Computed values

Experiment gives Se1 Sn1 (alpha-Se1 Sn1, GeS type, orthorhombic Pnma) a bulk modulus of 31.1 GPa (synchrotron powder XRD in DAC). Se1 Sn1 [P213] was studied in r²SCAN, where its compression modulus equals 8 GPa.

Nb2 Ni12 P7 [P-6] was studied in r²SCAN, where its mean Nb Bader volume equals 13.3 Å3, its mean Ni Bader volume equals 9.9 Å3 and its mean P Bader volume equals 13.5 Å3.

Within GGA-PBEsol, Pb1 Ti5 [Cmmm] is found to have a lowest ω_opt(Γ) (< 0 if imaginary) of 111.0 cm^-1.

Within PBE0, the Mg_Hf–Ca_Hf complex in monoclinic HfO2 (remark: the host may rearrange around Ca_Hf–Mg_Hf(0); the host may rearrange around Ca_Hf–Mg_Hf(-2)) is found to have a transition level ε(0/2−) measured from the VBM of 1.73 eV.

C1 Ca2 Ga2 Ru2 [C2/m] was studied in r²SCAN, where its elastic stiffness C44 equals 50.9 GPa, its elastic stiffness C55 equals 44.1 GPa, its elastic stiffness C66 equals 47.4 GPa, its elastic stiffness C15 equals 14.1 GPa, its elastic stiffness C25 equals 11.7 GPa and its elastic stiffness C35 equals -9.6 GPa.

beta-Gd2B4O9(10-1) surface (top layer BO, then O, from the bulk band edges) was studied in r²SCAN, where its E_vac − E_CBM equals 2.9 eV.

rock-salt YAs was studied in r²SCAN, where its near-Fermi-level density of states (DOS, window half-width ≈ 0.2 eV) equals 0.077 states/eV per atom, its G_Hill equals 57.55 GPa, its VRH Young's modulus equals 139.9 GPa, its second-order elastic constant C11 equals 190.0 GPa, its second-order elastic constant C12 equals 27.84 GPa and its second-order elastic constant C44 equals 45.63 GPa.

Within r²SCAN, Mn1 P4 Si4 [P1] is found to have a manganese site moment of 1.34 μ_B.

Cu1 F2 Tl1 [P21/m] was studied in r2SCAN+rVV10 shifted to the HSE06 gap, where its refractive index for 589 nm light polarised at an angle of 5° to the a-axis equals 1.99, its refractive index along the b axis at 589 nm equals 2.15 and its refractive index (589 nm, nearly ⊥ ab plane) equals 2.19.

S1 Se5 Sn6 [C2/m] was studied in r2SCAN+rVV10, where its DOS-weighted average of E − E_F over occupied S 3p states equals -3.86 eV.

The (101) surface of YbSn [P4/mmm] (ending in YbSn over YbSn) was studied in r²SCAN, where its E_vac − E_F equals 3.8 eV.

NbVCP [P-6m2] was studied in r²SCAN, where its average interband ε₂ between 800 and 2500 nm equals 38.

Within r²SCAN, F18 Nb3 O1 Rb5 [I4cm] is found to have an average Bader charge of Rb of 0.93 e, an average Bader charge of Nb of 3.11 e, an average Bader charge of O of -1.12 e and an average Bader charge of F of -0.72 e.

The (110) surface of NiGaGe [F-43m] (ending in NiGaGe over NiGaGe) was studied in r²SCAN, where its direction-averaged surface stress (tensile positive) equals 1.9 N/m.

The H_i defect in In5 Rb1 S8 [C2/m] was studied in HSE (remark: further charges may be stable), where its transition level ε(+/0) measured from the VBM equals 2.33 eV and its transition level ε(+/0) measured down from the CBM equals 0.00 eV.

Ge2 La2 N2 Pd1 Pt1 [P-4m2] was studied in LAK (remark: doubtful: it includes the strain energy of another functional's geometry), where its formation energy per atom equals -1.0 eV per atom.

Li1 O6 Ru1 Sr3 [R-3c] was studied in HSE, where its calculated bandgap equals 2.9 eV.

Within MACE-MPA-0 (machine-learned potential), Nb1 O4 Rb3 [Imm2] is found to have a lowest ω_opt(Γ) (< 0 if imaginary) of -95.15 cm^-1.

Within r²SCAN, Sc3IrCu [Cmcm] is found to have a resistivity × MFP, worst axis of 19.6 ×10⁻¹⁶ Ω m².

Within r2SCAN+rVV10, CaC2O4·3H2O [P-1] is found to have a formation energy per atom of -1.5 eV per atom.

Within r2SCAN+U, SnMoF6 [P-1] is found to have a F 2p electron count per atom (filled states) of 5.6 and an occupied F 2p band center relative to the valence band maximum of -4.48 eV.

AlAmTeO6 [P-31c] was studied in r²SCAN, where its Al 3p electron count per atom (filled states) equals 0.6, its occupied Al 3p band center relative to the valence band maximum equals -5.52 eV, its Am 6d electron count per atom (filled states) equals 1.0, its occupied Am 6d band center relative to the valence band maximum equals -4.81 eV, its Am 5f electron count per atom (filled states) equals 6.2 and its occupied Am 5f band center relative to the valence band maximum equals -0.65 eV.

The Sb_Te defect in Rb2 Te3 [Pnma] (site 4c at 0.38 0.25 0.17) was studied in r2SCAN+rVV10 with HSE06 band edges, where its emission FWHM at 300 K for hole capture in charge state -1 equals 0.25 eV.

Within r2SCAN+rVV10 shifted to the HSE06 gap, double perovskite Cs2AgAsCl6 [Fm-3m] is found to have an α_dir(589 nm) of 0.00 per μm and a photovoltaic efficiency limit of a 0.5 μm film from direct optical transitions of 1.5 %.